## Co7W6 (μ, D85, W6Fe7 type, R-3m, hexagonal axes, 39 atoms per cell)
Measured results
volume of the unit cell: 494.1 Å³, or 12.67 Å³ per atom

## CuScSi (Fe2P type, P-62m, Z = 3, X-ray powder diffraction)
Measured results
volume of the unit cell: 140.3 Å³, or 15.58 Å³ per atom

## MgYb2Se4 (normal spinel, Fd-3m, Z = 8, powder XRD)
Measured results
volume of the unit cell: 1503 Å³, or 26.85 Å³ per atom

## PrBPd3 (Pm-3m, Z = 1, diffraction)
Measured results
volume of the unit cell: 73.77 Å³, or 14.75 Å³ per atom

## Ca3Fe2Ge3O12 (Ia-3d, 160 atoms per cell, 300 K, diffraction)
Measured results
volume of the unit cell: 1870 Å³, or 11.69 Å³ per atom

## BiOCl (bismoclite, P4/nmm, Z = 2)
Measured results
volume of the unit cell: 111.1 Å³, or 18.52 Å³ per atom

## Cs2ZrCl6 (K2PtCl6 type (J1_1), Fm-3m, 36 atoms per cell)
Measured results
volume of the unit cell: 1135 Å³, or 31.52 Å³ per atom

## Lu2O2Bi (ThCr2Si2 type, I4/mmm, Z = 2, polycrystal, oxygen-deficient, nominal Lu2O0.7Bi2.0, powder XRD Rietveld)
Measured results
volume of the unit cell: 188.6 Å³, or 18.86 Å³ per atom

## Co (fcc, Fm-3m, 4 atoms per cell, X-ray diffraction)
Measured results
volume of the unit cell: 44.89 Å³, or 11.22 Å³ per atom

## KSn2(PO4)3 (NASICON type, R-3, hexagonal axes, 108 atoms per cell, single crystal, 298 K, single-crystal X-ray diffraction)
Measured results
volume of the unit cell: 1418 Å³, or 13.13 Å³ per atom

## H3Ir(CN)6 (trigonal, P-31m, 16 atoms per cell)
Measured results
volume of the unit cell: 221.7 Å³, or 13.86 Å³ per atom

## PrB6 (Pm-3m, 7 atoms per cell, diffraction)
Measured results
volume of the unit cell: 69.99 Å³, or 10.00 Å³ per atom

## MgTe (zincblende, F-43m, Z = 4)
Measured results
volume of the unit cell: 264.6 Å³, or 33.08 Å³ per atom

## CuH12C6S2N4O (Cc, 104 atoms per cell, 293 K, diffraction)
Measured results
volume of the unit cell: 1173 Å³, or 11.28 Å³ per atom

## Ni12P5 (I4/m, 34 atoms per cell, diffraction)
Measured results
volume of the unit cell: 379 Å³, or 11.15 Å³ per atom

## BF2 (P21/c, 12 atoms per cell, diffraction)
Measured results
volume of the unit cell: 168.8 Å³, or 14.07 Å³ per atom

## LiZnP (MgAgAs type, F-43m, Z = 4)
Measured results
volume of the unit cell: 193 Å³, or 16.08 Å³ per atom

## HfB2 (AlB2 type, P6/mmm, 3 atoms per cell)
Measured results
volume of the unit cell: 29.73 Å³, or 9.91 Å³ per atom

## C12H16Cl2N2Si (P-1, 33 atoms per cell, 173 K, diffraction)
Measured results
volume of the unit cell: 342.9 Å³, or 10.39 Å³ per atom

## CaV3O7 (Pnma, 44 atoms per cell, diffraction)
Measured results
volume of the unit cell: 575 Å³, or 13.07 Å³ per atom

## BiVO4 (zircon, I41/amd, Z = 4)
Measured results
volume of the unit cell: 344.1 Å³, or 14.34 Å³ per atom

## UB2 (C32, P6/mmm, Z = 1, U-rich)
Measured results
volume of the unit cell: 33.91 Å³, or 11.30 Å³ per atom

## Tb2Mg3Ni2 (Cmmm, 14 atoms per cell, 295 K, diffraction)
Measured results
volume of the unit cell: 308.6 Å³, or 22.04 Å³ per atom

## CrCoSi (Pnma, 12 atoms per cell, powder, Guinier X-ray diffraction)
Measured results
volume of the unit cell: 143.3 Å³, or 11.94 Å³ per atom